Reported measurements

Q: What unit cell volume has been measured for SmCoSe2ClO6 (P-1, Z = 4, diffraction)?
A: 676 Å³.